According to DFT-r2SCAN, indium gallium nitride (In2GaN3) (P-4m2) has a harmonic mean of the directional hole effective masses of 0.113 m_0.
At the DFT-r2SCAN level, Hg2Zn3Se4Te (Imm2) (remark: doubtful: the gap is so narrow that the bands may be inverted) shows a harmonic mean of the directional hole effective masses of 0.091 m_0.
At the DFT-PBEsol level, ordered NbCoSi0.5Ge0.5 (P-4m2) (-2.4% uniaxial strain parallel to [001]) shows a harmonic mean of the directional hole effective masses of 0.574 m_0, an energy difference ΔE with respect to the unstrained lattice of 7.879 meV per atom and a σ_uniaxial (tensile > 0) of -7.262 GPa.
At the r²SCAN+D3(BJ) level, C4H9NO4Se (Pc) (P = 4.5 GPa) shows a harmonic mean of the directional hole effective masses of 1.344 m_0.
At the DFT-r2SCAN level, lanthanum yttrium lutetium oxide (La2YLuO6) (Pm) (remark: doubtful) shows a harmonic mean of the directional hole effective masses of 4.901 m_0.
According to DFT (LDA), ordered Hg0.5Zn0.5S (P63mc) has a harmonic mean of the directional hole effective masses of 0.165 m_0, a G_Hill of 23.68 GPa, a Young's modulus (Voigt–Reuss–Hill average) of 64.10 GPa, an elastic stiffness c11 of 98.98 GPa and an elastic stiffness c12 of 56.72 GPa.
At the vdW-DF3-opt1 level, AgZnAlS3 (Cm) shows a harmonic mean of the directional hole effective masses of 1.170 m_0.
According to vdW-DF, calcium palladium oxide (CaPdO3) (C2/m) (remark: doubtful) has a harmonic mean of the directional hole effective masses of 2.782 m_0.
According to DFT-PBEsol, ordered Sn0.5Ge0.5S0.5Te0.5 (Pm) ([010] axis strained by +3%, remaining dimensions unchanged) has a harmonic mean of the directional hole effective masses of 0.259 m_0.
According to DFT (LDA), NaBaTiBiO6 (F-43m) (+1% biaxial strain in the (001) plane) (remark: doubtful) has a harmonic mean of the directional hole effective masses of 1.284 m_0.
At the DFT-PBEsol level, Sb4N6Se (Pnnm) (remark: doubtful: the gap is so narrow that the bands may be inverted) shows a harmonic mean of the directional hole effective masses of 1.688 m_0.
According to DFT-r2SCAN, Ag2CdGeS2Se2 (Fmm2) (remark: doubtful) has a harmonic mean of the directional hole effective masses of 0.262 m_0.
At the HLE17 level, Cs2PdS2 (Immm) (on the lattice of Cs2PdSe2) (remark: doubtful) shows a harmonic mean of the directional hole effective masses of 1.654 m_0.
According to DFT-r2SCAN, Cs2RbK3At6 (Cm) has a harmonic mean of the directional hole effective masses of 1.025 m_0 and a ΔE_mix vs. P-3m1 CsK2At3 and P-3m1 CsRb2At3 of 0.986 meV per atom.
According to AM05+U, CdSbO2I (P21/m) has a harmonic mean of the directional hole effective masses of 0.830 m_0.
According to DFT (LDA), lithium tin selenide (Li2SnSe3) (Imm2) (remark: doubtful) has a harmonic mean of the directional hole effective masses of 1.100 m_0.
At the DFT (LDA) level, Mg3HfZr2Ir3In3 (Imm2) (remark: doubtful) shows a harmonic mean of the directional hole effective masses of 0.552 m_0.
According to DFT-PBEsol, Al3B2As5 (Imm2) has a harmonic mean of the directional hole effective masses of 0.211 m_0, a G_Hill of 56.08 GPa, a Young's modulus (Voigt–Reuss–Hill average) of 139.3 GPa, a Poisson's ratio (Voigt–Reuss–Hill average) of 0.242 and an estimated Vickers hardness (empirical correlation) of 8.469 GPa.
At the DFT-PBEsol level, Mg4Zn2S3Se3 (P3m1) shows a harmonic mean of the directional hole effective masses of 0.525 m_0, a G_Hill of 18.73 GPa, a Young's modulus (Voigt–Reuss–Hill average) of 50.65 GPa, an elastic stiffness c11 of 84.07 GPa and an elastic stiffness c12 of 45.57 GPa.
At the DFT-PBEsol level, sodium lithium rhodium selenide (NaLi2Rh3Se6) (R-3) (in the NaLi2Rh3S6 lattice) shows a harmonic mean of the directional hole effective masses of 1.234 m_0.
At the r²SCAN+D3(BJ) level, Ag6AsPS6 (R3) (P = 1.5 GPa) shows a harmonic mean of the directional hole effective masses of 0.472 m_0.
At the DFT-PBEsol level, Ag2CdSiS2Se2 (C2) ((001)-plane biaxial strain: +1.6%) shows a harmonic mean of the directional hole effective masses of 1.010 m_0, a median photon energy of the optical transitions of 4.579 eV, an energy difference ΔE with respect to the unstrained lattice of 2.232 meV per atom and an average in-plane normal stress (+ tensile, − compressive) of 1.010 GPa.
At the LAK level, RaCaScPO6 (F-43m) (in the RaCaScSbO6 lattice) (remark: doubtful) shows a harmonic mean of the directional hole effective masses of 1.631 m_0.
According to DFT-r2SCAN, perovskite YCrO3 (-0.8% uniaxial strain parallel to [100]) (remark: not the ground state) has a harmonic mean of the directional hole effective masses of 2.603 m_0, a largest atomic spin magnetic moment of 2.822 Bohr magnetons, an energy difference ΔE with respect to the unstrained lattice of 0.570 meV per atom and a σ_uniaxial (tensile > 0) of -1.921 GPa. Measurements on unstrained YCrO3 (Pnma) find an ordered moment of 2.96 μB (for Cr, 4.2 K).
At the r²SCAN+SOC level, Tl3VSeS3 (R3m) (remark: doubtful) shows a harmonic mean of the directional hole effective masses of 0.894 m_0.
According to DFT (LDA), magnesium tantalum nitride (Mg2TaN3) (C2/c) (+1.5% uniaxial strain parallel to [010]) has a harmonic mean of the directional hole effective masses of 0.597 m_0.
According to DFT-r2SCAN, bismuth selenide (Bi2Se3) (P31c) ((10-10)-plane biaxial strain: -1%) (remark: doubtful) has a harmonic mean of the directional hole effective masses of 0.756 m_0. As measured, unstrained Bi2Se3 (R-3m) has a hole mass of 0.125 m_e.
At the HSE06+D3 level, C6H18BGaO (P21/c) (remark: doubtful) shows a harmonic mean of the directional hole effective masses of 4.329 m_0.
At the DFT-r2SCAN level, Ba2LuScAu2Te6 (C2/m) shows a harmonic mean of the directional hole effective masses of 0.278 m_0.
At the rev-vdW-DF2 level, 2H-WS2 (P63/mmc) (applied [11-20]–[1-100] shear of +2.4%) shows a harmonic mean of the directional hole effective masses of 0.710 m_0. In experiments on WS2 (single layer, P63/mmc), the hole mass is 0.39 m_e (monolayer, film, 300 K, parabolic fit of ARPES bands).
At the DFT (LDA) level, rubidium cadmium iridium bromide (RbCdIrBr6) (P312) (remark: doubtful) shows a harmonic mean of the directional hole effective masses of 2.020 m_0.
At the DFT-PBEsol level, Al6BAs7 (R3m) ((0001)-plane biaxial strain: +1.5%) (remark: doubtful: the gap is so narrow that the bands may be inverted) shows a harmonic mean of the directional hole effective masses of 0.154 m_0.